| Formula | Symmetry | Case | Theory | Remark | Result |
|---|---|---|---|---|---|
| RaMnF6 | R-3m, No. 166 | - | r2SCAN+U | - | principal EFG component V_zz at the Ra site 2.39 ×10²¹ V/m²; radium electric field gradient (EFG) asymmetry parameter 0.00; principal EFG component V_zz at the Mn site -0.35 ×10²¹ V/m²; manganese electric field gradient (EFG) asymmetry parameter 0.00; Mn NQCC (absolute value) 2.76 MHz; highest ν_NQR(Mn) 0.827 MHz |
| SmRhSn | P-62m, No. 189 | dilute Al impurity | r2SCAN | it replaces Sn | ΔH_sol at saturation 0.54 eV; volume difference relative to the pure host -5.3 Å³ per solute atom |
| Sc8InS4 | I4/m | - | r2SCAN | - | λ_e-ph 0.17; proportion of the total e-ph coupling strength λ carried by the three lowest-lying branches 13 %; superconducting transition temperature 0.00 K; T_c (anisotropic) 0.00 K; renormalized Sommerfeld coefficient γ_0(1 + λ_ep) 12 mJ/(K² mol of formula units); total DOS at the Fermi level (both spins) 0.33 per eV per atom |
| Zr3RuIr2Ga3 | P-62m, No. 189 | - | r2SCAN | - | incompressibility 176 GPa |
| Cs2BeSiS4 | Fddd, No. 70 | - | r2SCAN+rVV10 | - | formation enthalpy -1.34 eV/atom |
| InCmCl6 | C2, No. 5 | - | r2SCAN+rVV10 | - | shortest In–Cl bond length 2.52 angstrom; nearest-neighbour distance d(Cm–Cl) 2.71 angstrom |
| SrZnF4 | I41/a | ion: Mn2+, site: Sr | a hybrid's calculation of manganese's light (HSE06 ΔSCF on r2SCAN+U's structure, scaled to measurement) | - | luminescence energy of divalent manganese 2.52 eV |
| Sr3HgSb2O9 | P-3m1, No. 164 | - | PET-OMat-S (machine-learned potential) | - | volume 14.7 Å^3/atom |